First-principles data

strontium lanthanum selenide (SrLa3Se4) (space group Cmmm, #65); r2SCAN+rVV10 (remark: metallic, and in good metals electrons carry most of the heat); bulk over shear modulus 1.85; longitudinal sound speed 4.42 km/s; transverse sound speed 2.48 km/s; mean sound speed 2.76 km/s; Debye temperature 269 K; minimum lattice thermal conductivity 0.56 W/(m K)
Hf2TiN (space group Immm); r2SCAN; elastic constant (C44) 95.1 GPa; elastic constant (C55) 60.3 GPa; elastic constant (C66) 94.7 GPa
calcium manganese sulfide (CaMn8S16) (space group P-3m1, #164), at 300 K; r2SCAN+rVV10; median free path (heat carriers) 32 nm; median speed (heat carriers) 2.9 km/s; median lifetime (heat carriers) 10 ps
tungsten tin oxide (WSnO4) (space group Pnna, #52), +1% biaxial strain in the (001) plane; HSE06; lattice constant a 5.706 Å; lattice constant b 11.82 Å; lattice constant c 4.996 Å; density 7.224 g/cm³; mean distance to the nearest neighbour 1.882 Å; shortest distance from Sn to its first shell of neighbours 2.188 Å; vs measured: WSnO4 (Pnna): a = 5.627, b = 11.649, c = 4.997 Å (diffraction, on the paper's own axes)